Simulation summary

r²SCAN run on CaBi₄O₉ in P2/c, small electron polaron finished: self-trapping energy E_ST = 0.45 eV, trap level below the conduction band edge = 1.19 eV, energy cost of the lattice distortion = 0.74 eV
r²SCAN+U run on Ca₂CoIrO₆ in P1̄ finished: valence-band hole effective mass at an angle of 22° to a = 2.2 mₑ, hole effective mass m_h* at 22° to the [011] axis = 3.8 mₑ, hole effective mass m_h* at 2° to the [011̄] axis = 33 mₑ
RS-DDH run on NaCdI₃ in R3̄, (0001) in-plane biaxial strain of -1% finished: computed VBM–CBM gap = 3.79 eV
r²SCAN run on NiSeS in P2₁3, temperature: 300 K finished: phonon frequency below which 50% of the heat is carried = 73 cm^-1, phonon frequency below which 90% of the heat is carried = 133 cm^-1
r²SCAN+SOC run on La₂(CN₂)NCl in Cmmm, n-type conduction finished: Seebeck coefficient S at T = 900 K and doping concentration 1e+18 cm⁻³ = -681 μV/K, Seebeck coefficient S at T = 900 K and doping concentration 1e+19 cm⁻³ = -483 μV/K, Seebeck coefficient S at T = 900 K and doping concentration 1e+20 cm⁻³ = -290 μV/K, Seebeck coefficient S at T = 900 K and doping concentration 1e+21 cm⁻³ = -114 μV/K
r²SCAN+SOC run on CaZrNi10 in Pmmm finished: orbital moment of Zr for a-axis magnetisation = -0.004 μ_B
r²SCAN+SOC run on CdIn₂SiAs₄ in I4̄2m, n-type conduction (remark: The undoped crystal's own electrons and holes change the coefficient by 10 μV/K or more up to 10¹⁸ per cm³ at 900 K, and the second set's often at heavier doping and lower temperature too. Those values hang on the gap, and on giving electrons and holes the same relaxation time. r2SCAN usually makes a gap too narrow. HSE06 gives these bands a gap of 0.94 eV) finished: Seebeck coefficient S at T = 900 K and doping concentration 1e+18 cm⁻³ = -262 μV/K, Seebeck coefficient S at T = 900 K and doping concentration 1e+19 cm⁻³ = -124 μV/K
r²SCAN run on La₄IrCu in P2₁/m finished: formation energy from the elements = -0.37 eV per atom
r²SCAN run on Ti₅Re₂₄ in I4̄3m finished: σ_abs/V for a small spherical nanoparticle in water at λ = 400–700 nm = 7.9 μm²/μm³, σ_abs/V for a small spherical nanoparticle in water at λ = 700–1350 nm = 2.7 μm²/μm³
r²SCAN run on germanium oxide (GeO₂) in Ama2 finished: n_a = 1.615, refractive index for light polarized along the b axis = 1.612, n (E ∥ c) = 1.606; vs observed: GeO2 (P3221): refractive index = 1.695 (single crystal, at 589 nm, in the basal plane, polarizing microscope); GeO2 (α-quartz type, P3121): refractive index = 1.735 (along c)
HSE run on AgSn₈W₇O₃₂ in P1 finished: computed minimum vertical gap between the valence and conduction bands = 1.53 eV
r²SCAN run on ordered Zn₀.₇₅Hg₀.₂₅Sn₂ in Pm3̄m (remark: doubtful) finished: DOS within ~0.4 eV of E_F = 0.303 states/eV per atom
GGA-PBEsol run on CsTlAg₂Br₃Cl in P1 finished: mean high-frequency relative permittivity = 4.039, polarization-averaged long-wavelength refractive index = 2.010
r²SCAN run on Bi₂GeO₅ in Pnma finished: main component V_zz of the EFG tensor at Ge = 11.8 ×10²¹ V/m², germanium electric field gradient (EFG) asymmetry parameter = 0.33, abs(C_Q) for Ge = 56.0 MHz, highest ν_NQR(Ge) = 9.26 MHz
LDA run on Cu2Al in Cmcm, (001) surface, 8.5 Å film (remark: doubtful: it includes the strain energy of another functional's geometry) finished: surface energy per unit area = 1.50 J/m²
r²SCAN+rVV10 run on Tl₂PaCl₇ in C2/c finished: computed minimum vertical gap between the valence and conduction bands = 2.25 eV, computed fundamental gap including spin–orbit effects = 2.02 eV
r²SCAN shifted to the HSE06 gap run on Gd₂VO₄(PO₄) in I4̄m2 finished: refractive index perpendicular to the c axis at 589 nm = 1.90, n_c(589 nm) = 2.04
r²SCAN run on monazite-type lanthanum orthovanadate, temperature: 300 K finished: median mean free path of heat-carrying phonons = 11 nm, median v_g of heat-carrying phonons = 2.2 km/s, median lifetime of heat-carrying phonons = 4.3 ps
r²SCAN run on Ba7La in Fm-3m finished: local magnetic moment on La = 0.53 μ_B
HSE run on SrMoN₂ in P6₃/mmc finished: computed minimum vertical gap between the valence and conduction bands = 1.62 eV, computed fundamental gap including spin–orbit effects = 0.17 eV
r²SCAN+SOC run on ordered W₀.₅Mo₀.₅S₂ in P3̄m1, n-type conduction (remark: The undoped crystal's own electrons and holes change the coefficient by 10 μV/K or more up to 10¹⁸ per cm³ at 900 K, and the second set's often at heavier doping and lower temperature too. Those values hang on the gap, and on giving electrons and holes the same relaxation time. r2SCAN usually makes a gap too narrow. HSE06 gives these bands a gap of 1.33 eV) finished: Seebeck coefficient S at T = 600 K and doping concentration 1e+18 cm⁻³ = -689 μV/K, Seebeck coefficient S at T = 600 K and doping concentration 1e+19 cm⁻³ = -491 μV/K, Seebeck coefficient S at T = 600 K and doping concentration 1e+20 cm⁻³ = -296 μV/K, Seebeck coefficient S at T = 600 K and doping concentration 1e+21 cm⁻³ = -117 μV/K
PET-OMat-S (machine-learned potential) run on ordered Fe₂As₀.₅P₀.₅ in Imma (remark: not the ground state) finished: minimum optical phonon frequency ω_min at the Γ point (imaginary modes negative) = 89.26 cm^-1
PET-MAD-S 1.6 (machine-learned potential) run on SrCaNCl in R3m finished: minimum optical phonon frequency ω_min at the Γ point (imaginary modes negative) = 122.4 cm^-1
r²SCAN run on Sr₈MgZn₂ in C2/m finished: logarithmic volume derivative of the magnetic moment = 0.84, B = 15.7 GPa